Calculated properties

When SnSe (Fm-3m) is measured, the volume is 27.27 Å³/atom (diffraction). SnSe in Pm-3m was studied in HSE06, where its volume equals 24.2 Å³ per atom. Within r2SCAN, Lu2ZrO4Te in P4/mmm is found to have a density of 8.66 g/cm³, an energy above competing phases of 64 meV/atom and a cohesive energy of 6.82 eV/atom. Ba7Ir4 in I-43m was studied in r2SCAN, where its density equals 7.46 g/cm³, its cohesive energy equals 3.74 eV/atom and its states at Fermi level equals 0.61 per eV per atom. Mg3Zn2O5 in C2/m (-1.5% uniaxial strain along [001]) was studied in PBEsol, where its electron effective mass equals 0.29 electron masses.